Computed values

BaEr2ZnO5 (Pnma) by r2SCAN+D3 → lattice parameter along the a axis 12.182 Å, b lattice parameter 5.646 Å, c-axis lattice parameter 6.972 Å; vs experimental value: a = 12.303, b = 5.697, c = 7.048 Å (diffraction, on the paper's own axes)
In3GaP3As (Cm), -2.4% biaxial strain in the (001) plane by HSE06 → lattice parameter along the a axis 13.36 Å, b lattice parameter 4.029 Å, c-axis lattice parameter 7.285 Å, ρ_calc 4.985 g/cm^3, mean nearest-neighbor separation 2.457 Å, minimum first-shell coordination distance d_min of In 2.510 Å
SrRu2O6 (P-31m), -3% biaxial strain in the (0001) plane by r2SCAN → lattice parameter along the a axis 5.100 Å, c-axis lattice parameter 5.344 Å, ρ_calc 5.321 g/cm^3, mean nearest-neighbor separation 1.983 Å, minimum first-shell coordination distance d_min of O 1.917 Å, distance from oxygen to the furthest atom in its first coordination sphere 1.917 Å; vs experimental value: unstrained SrRu2O6 (P-31m): a = 5.206, c = 5.235 Å (295 K, powder diffraction)
gamma-Ge2SiN4 by r2SCAN → lattice parameter along the a axis 8.056 Å, ρ_calc 5.827 g/cm^3, mean nearest-neighbor separation 1.849 Å, minimum first-shell coordination distance d_min of Ge 1.985 Å, distance from germanium to the furthest atom in its first coordination sphere 1.985 Å
TaNb2Cr4Mo (Pmmm) by r2SCAN → lattice parameter along the a axis 4.275 Å, b lattice parameter 4.373 Å, c-axis lattice parameter 6.169 Å, ρ_calc 9.656 g/cm^3, mean nearest-neighbor separation 2.627 Å
Sr4MoVO8 (Cmmm) by r2SCAN → lattice parameter along the a axis 5.472 Å, b lattice parameter 12.76 Å, c-axis lattice parameter 5.469 Å
TaNbRu6 (I4/mmm), Pb dopant on a Ta site, 1 in 4 by r2SCAN → lattice parameter along the a axis 5.497 Å, c-axis lattice parameter 15.53 Å, average of the 12 shortest interatomic distances from the doping site 2.799 Å, atomic volume change ΔΩ/Ω0 1.031 %
Au8InSn2 (C2/m), -1.5% biaxial strain in the (001) plane by PBEsol → lattice parameter along the a axis 15.01 Å, b lattice parameter 4.073 Å, c-axis lattice parameter 6.842 Å, ρ_calc 15.69 g/cm^3, mean nearest-neighbor separation 2.865 Å, minimum first-shell coordination distance d_min of Au 2.839 Å